orthorhombic Ni3Zn2Al8 (space group Cmmm)
functional: r2SCAN meta-GGA
bulk modulus: 110 GPa

hexagonal Er2CoAl3 (space group P6_3/mmc)
functional: r2SCAN meta-GGA
bulk modulus: 92 GPa

NaErTi2O6 (space group Pmc21)
functional: r2SCAN+rVV10
bulk modulus: 173 GPa

monoclinic AsBi (space group C2/m)
functional: DFT (PBEsol)
bulk modulus: 42 GPa

tetragonal NiRh5Al4 (space group P4/mmm)
functional: r2SCAN meta-GGA
bulk modulus: 218 GPa

orthorhombic GeO2 (space group Ima2)
functional: r2SCAN meta-GGA
bulk modulus: 29 GPa
measured: GeO2 (rutile, P42/mnm): bulk modulus = 265 GPa (single crystal, isothermal, K' assumed 4, diamond anvil cell XRD)

hexagonal MgZr6Te2 (space group P-62m)
functional: r2SCAN meta-GGA
bulk modulus: 104 GPa

hexagonal Ti5Zn2GaN2 (space group P-6m2)
functional: r2SCAN meta-GGA
bulk modulus: 143 GPa

chalcopyrite CuGaS2 (space group I-42d)
functional: r2SCAN+rVV10
bulk modulus: 89 GPa
measured: bulk modulus = 96 GPa

rhombohedral Ba6Rh5O15 (space group R32)
functional: r2SCAN meta-GGA
bulk modulus: 93 GPa

tetragonal CaMg8Ga4 (space group I4/mmm)
functional: r2SCAN meta-GGA
bulk modulus: 47 GPa

Ta11O2 (space group P1)
functional: r2SCAN meta-GGA
bulk modulus: 226 GPa

monoclinic KHC2O4 (space group P2_1/c)
functional: r2SCAN+rVV10
bulk modulus: 27 GPa

tetragonal ScZr4Zn (space group P4/mmm)
functional: r2SCAN meta-GGA
bulk modulus: 86 GPa

tetragonal WCo4 (space group I4/m)
functional: PET-OMat-S (machine-learned potential)
bulk modulus: 213 GPa

orthorhombic ordered Mg0.875Hg0.125O (space group Cmmm)
functional: DFT (PBEsol)
bulk modulus: 154 GPa

MnAu8 (space group I4/mmm)
functional: r2SCAN meta-GGA
bulk modulus: 147 GPa

LaLuV2O6 (space group P21)
functional: r2SCAN+U
bulk modulus: 185 GPa

monoclinic Ag2CdSiSe3S (space group Cm)
functional: r2SCAN+rVV10
bulk modulus: 55 GPa

orthorhombic ScFeSi (space group Pnma)
functional: r2SCAN meta-GGA
bulk modulus: 111 GPa

2H-VTe2 (space group P6_3/mmc)
functional: r2SCAN+D4
bulk modulus: 32 GPa

triclinic Cu2V2O7 (space group P-1)
functional: r2SCAN+U
bulk modulus: 82 GPa
measured: bulk modulus = 67 GPa (give or take 8, at room temperature, by x-ray diffraction under pressure, on a single crystal)

trigonal PdAu3Sn6 (space group P3m1)
functional: r2SCAN meta-GGA
bulk modulus: 83 GPa

triclinic CuP4O11 (space group P-1)
functional: r2SCAN meta-GGA
bulk modulus: 34 GPa